* CsCu₂Se₂ in I4/mmm: r2SCAN bulk modulus 37 GPa
* SiTe in Pnma: r2SCAN+D4 bulk modulus 22 GPa
* MnPdGe in Ima2: r2SCAN bulk modulus 124 GPa
* CaCoGeO₄ in Pnma: r2SCAN+U bulk modulus 111 GPa
* La₂(CN₂)₃ in C2/m: r2SCAN bulk modulus 89 GPa
* Ca₅Ga₂N₄ in Cmce: r2SCAN bulk modulus 75 GPa
* La₈O₈Te₃Se in P4/mmm: r2SCAN bulk modulus 72 GPa
* Mg₈Sn₃Ge in Pm-3m: r2SCAN bulk modulus 48 GPa
* Sc2Au4Zn5 in Fmmm: r2SCAN bulk modulus 111 GPa
* Ca₃NbN₃ in Cmcm: r2SCAN bulk modulus 86 GPa
* Ca₃P₄O₁₃ in C2/c: r2SCAN bulk modulus 73 GPa
* Ga2Ge2O7 in C2/m: SevenNet-0 (machine-learned potential) bulk modulus 152 GPa
* Y₃Co₇Al₂ in R-3m: r2SCAN bulk modulus 117 GPa
* SrGe2O5 in P-1: r2SCAN bulk modulus 122 GPa
* ZrTi₃Se₆ in R-3: r2SCAN bulk modulus 57 GPa
* Sc₄C₃ in I-43d: r2SCAN bulk modulus 118 GPa; vs experiment: bulk modulus = 157 GPa
* Al5Pt4Mn in P4/mmm: PBEsol bulk modulus 187 GPa
* Zr₂PdAl₃ in R-3m: PBEsol bulk modulus 135 GPa
* NiPt2Sn4 in C2/m: r2SCAN bulk modulus 98 GPa
* ScRhAl in Pnma: r2SCAN bulk modulus 130 GPa
* LaNi₁₂B₆ in R-3m: r2SCAN bulk modulus 202 GPa
* Na2CaV4O12 in P4/nbm: r2SCAN bulk modulus 49 GPa
* WTeSe in C2/m: r2SCAN+rVV10 bulk modulus 45 GPa
* AgAlGeSe₄ in I-4: PBEsol bulk modulus 36 GPa